Computed values

Compound	Symmetry	observed	Method	Remark	Result
TlPb<sub>2</sub>TaO<sub>6</sub>	No. 12	-	HSE06 hybrid DFT	-	theoretical minimum direct energy gap 2.70 eV; theoretical fundamental gap including spin–orbit effects 2.43 eV; theoretical smallest direct gap including spin–orbit coupling (SOC) 2.64 eV
orthorhombic BiTaO<sub>4</sub>	-	BiTaO4 (P-1): band gap 2.77 eV (powder, UV-visible diffuse reflectance); BiTaO4 (P-1): band gap 3.06 eV (powder, UV-vis diffuse reflectance)	HSE06 hybrid DFT	-	theoretical minimum direct energy gap 4.49 eV; theoretical fundamental gap including spin–orbit effects 4.19 eV; theoretical smallest direct gap including spin–orbit coupling (SOC) 4.19 eV
C<sub>11</sub>H<sub>16</sub>N<sub>2</sub>O<sub>6</sub>Zn	No. 1	-	r²SCAN+rVV10	-	theoretical minimum direct energy gap 4.11 eV
Cs<sub>3</sub>CuCl<sub>5</sub>	No. 72	-	HSE06 hybrid DFT	-	theoretical minimum direct energy gap 2.33 eV
Co4MnO8	P21/c	-	HSE06 hybrid DFT	-	theoretical minimum direct energy gap 2.38 eV; ρ 6.29 g/cm3; decomposition energy ΔE<sub>d</sub> (compound minus competing phases) 101 meV atom⁻¹
CuF<sub>3</sub>	No. 12	-	HSE06 hybrid DFT	-	theoretical minimum direct energy gap 3.82 eV
Al2Sn2O7	C2/c	-	HSE06 hybrid DFT	-	theoretical minimum direct energy gap 4.03 eV; ρ 4.72 g/cm3; decomposition energy ΔE<sub>d</sub> (compound minus competing phases) 132 meV atom⁻¹
LiBaAl<sub>3</sub>N<sub>4</sub>	No. 84	-	HSE06 hybrid DFT	-	theoretical minimum direct energy gap 3.60 eV
Sr2CaIrO6	Fm-3m	-	HSE06 hybrid DFT	-	theoretical minimum direct energy gap 1.77 eV
Y2(CN2)NCl	Cmmm	-	r2SCAN meta-GGA	-	theoretical minimum direct energy gap 2.98 eV
CaRhF<sub>6</sub>	No. 148	-	HSE06 hybrid DFT	-	theoretical minimum direct energy gap 2.36 eV
SrCuAs	P63/mmc	-	r²SCAN+U	-	theoretical minimum direct energy gap 0.77 eV
ErFeO<sub>3</sub>	No. 62	ErFeO3 (Pnma): band gap 2.1 eV (nanostructure)	HSE06 hybrid DFT	4f levels left out	theoretical minimum direct energy gap 3.66 eV
Rb<sub>2</sub>YbMgBi<sub>2</sub>	No. 115	-	HSE06 hybrid DFT	-	theoretical minimum direct energy gap 1.09 eV; theoretical fundamental gap including spin–orbit effects 0.61 eV; theoretical smallest direct gap including spin–orbit coupling (SOC) 0.65 eV
SrLa<sub>2</sub>O<sub>4</sub>	No. 62	-	HSE06 hybrid DFT	-	theoretical minimum direct energy gap 4.75 eV; theoretical fundamental gap including spin–orbit effects 4.66 eV
Ce<sub>2</sub>NSCl<sub>2</sub>	No. 26	-	HSE06 hybrid DFT	-	theoretical minimum direct energy gap 0.42 eV